Computed values

According to DFT (r2SCAN), ZrOsInGa4 (P4/mmm) has a cell volume per atom of 18.0 Å³/atom.
As measured, MgCl2 (P-3m1) has a volume of 22.68 Å³/atom (diffraction). At the DFT (PBE) level, MgCl2 (Pnma, #62) shows a cell volume per atom of 23.4 Å³/atom.